Formula & Space group & Case & Theory & Calculated band gap [eV] & lab value \\
\hline
tetragonal PbHg2ZnTe4 & P-4m2 & - & HSE & 0.79 & - \\
monoclinic Cs2Hf2O5 & C2/m & - & G0W0 with spin-orbit coupling & 6.16 & - \\
monoclinic Ba8PdPt2In & P2/m & - & r²SCAN & 0.00 & - \\
triclinic C16H18N2O3S & P-1 & - & HSE & 3.47 & - \\
3R β-CuCNS & - & - & HSE & 3.53 & band gap 3.6 eV (beta, hexagonal (rhombohedral), powder, UV-visible absorption) \\
triclinic V3Se4 & P-1 & -0.75% uniaxial strain parallel to [001] & PBEsol+DMFT & 0.00 & - \\
Tl2Na2TiTe4 & C222 & - & SCAN & 1.43 & - \\
Zn2V3MnO8 & R-3m & -1.5% biaxial strain in the (0001) plane & PBEsol+DMFT & 0.00 & - \\